Calculated properties

Calculations on orthorhombic Ag-In-Sn compound AgInSn (Ima2, #46) with r2SCAN yield a Drude plasma frequency of 6.96 eV, a root-mean-square Fermi velocity of 10.3 ×10⁵ m/s, a resistivity–mean free path product (ρλ) of 11.2 ×10⁻¹⁶ Ω m², an ω_p,min of 6.76 eV, a maximum plasma frequency of 7.19 eV and a ρλ product along the best axis of 10.6 ×10⁻¹⁶ Ω m².
Calculations on monoclinic GeO6Si2 (C2/c, #15) with r2SCAN yield a shear modulus G of 25.4 GPa, an E-modulus of 56.9 GPa, a Poisson's ratio of 0.12, a ρ of 2.97 g/cc, a bulk modulus B of 22.0 GPa and a Ranganathan–Ostoja-Starzewski anisotropy index of 2.4.
With r2SCAN, we obtain for triclinic As2GaKO7 (P-1, #2) an electron density-of-states effective mass of 0.45 m_e, a N_C (300 K) of 7.6e+18 cm^-3, an energy separation to the next conduction band of 1.88 eV, an effective mass of a hole (m*_h) of 7.6 m_e, a hole DOS effective mass of 7.5 m_e and an effective density of states in the valence band at room temperature of 5.2e+20 cm^-3.
With r²SCAN + spin-orbit coupling, we obtain for hole transport in triclinic B2O5Sn2 (P1, #1) (remark: The holes are so heavy that they may hop rather than move in bands, which the calculation assumes) a Seebeck coefficient at 900 K and a carrier concentration of 1e+18 cm⁻³ of 764 μV K⁻¹, a Seebeck coefficient at 900 K and a carrier concentration of 1e+19 cm⁻³ of 566 μV K⁻¹, a Seebeck coefficient at 900 K and a carrier concentration of 1e+20 cm⁻³ of 367 μV K⁻¹ and a Seebeck coefficient at 900 K and a carrier concentration of 1e+21 cm⁻³ of 161 μV K⁻¹.
With r2SCAN, we obtain for orthorhombic Mg-Au-In compound MgAu2In2 (Pmmn, #59) a L* of 84, a CIELAB red-green coordinate a* of 2, a CIELAB b* of 1 and a colour coordinate C* (CIELAB) of 3.
Calculations on tetragonal sodium barium cadmium arsenide (NaBaCdAs) (P4/nmm, #129) with PET-OMat-S (machine-learned potential) yield a lowest optical phonon frequency at Γ (imaginary shown as negative) of 23.59 1/cm.
Experiment gives LiGaTe2 (I-42d) a band gap of 2.31 eV (chalcopyrite). Calculations on chalcopyrite lithium gallium telluride (I-42d, #122) (on the r2SCAN+rVV10 structure) with G0W0 and the Wannier-Mott model, for the lowest exciton, which may be dark or indirect (remark: estimated for the indirect exciton, with the direct one at 3.00 eV, and with the binding by the Wannier–Mott model) yield a computed optical bandgap of 2.91 eV.
With r2SCAN, we obtain for hexagonal Ca-Pt-In compound Ca3Pt2In3 (P-62m, #189) a C_abs/V of a small sphere in water (400–700 nm) of 25 μm²/μm³ and a C_abs/V of a small sphere in water (700–1350 nm) of 5.7 μm²/μm³.
Experimentally, AuCu (P4/mmm) has a volume of 14.39 Å³/atom (diffraction). With PBEsol, we obtain for hexagonal Au-Cu compound AuCu (P-6m2, #187) a cell volume per atom of 14.5 A^3/atom.
With r2SCAN, we obtain for tetragonal Rh-Zn-In compound Rh2ZnIn (P4/mmm, #123) (remark: metallic, and in good metals electrons carry most of the heat) an electronic thermal conductivity κ_e at room temperature estimated using the Wiedemann-Franz law of 190 W/m-K, a K/μ of 2.23, a longitudinal wave speed c_L of 5.20 km s⁻¹, a S-wave velocity V_S of 2.75 km s⁻¹, a mean sound velocity v_m of 3.08 km s⁻¹, a Debye characteristic temperature of 372 K and a κ_min of 0.98 W/m-K.
Calculations on Ti3B2 (P4/mbm) with r2SCAN yield a shear modulus G of 137 GPa, an E-modulus of 327 GPa, a Poisson's ratio of 0.19, a ρ of 4.64 g/cc, a bulk modulus B of 177 GPa and a Ranganathan–Ostoja-Starzewski anisotropy index of 0.10.
Calculations on substitutional gadolinium on the sodium site in orthorhombic sodium tantalum oxide (NaTa3O8) (Ibam, #72) (in the growth that favours it most) with r²SCAN with HSE06 band edges (remark: further charges may be stable) yield a ΔE_f(q = +2) with the Fermi energy at the VBM of -7.41 eV and a ΔE_f(q = +1) with the Fermi energy at the VBM of -3.22 eV.